DFT results

## Hg2Pd3 in C2/m
BEEF-vdW results
density of states within about 0.2 eV of the Fermi energy: 0.436 states/eV per atom

## Zn2PtPd in P4/mmm, no. 123
r²SCAN results
N(EF) with SOC: 0.21 per eV per atom

## GaCsSe3 in P2_1/c, no. 14
HSE results
calculated Eg (direct): 2.80 eV
calculated band gap including spin-orbit coupling: 2.72 eV
lab value: optical gap 2.17 eV (at an unstated temperature, by diffuse reflectance, on a powder), band gap 2.17 eV (monoclinic, one-dimensional chains with diselenide units, powder, UV/vis diffuse reflectance)

## TbHg(110)/Sr2PdO3(001) stack
r2SCAN+rVV10 with HSE06 band edges results
remark: this method failed a lab check: a barrier's change between two metals on one substrate; 4f levels left out
n-type Schottky barrier height: 0.35 eV
p-type Schottky barrier height: 1.68 eV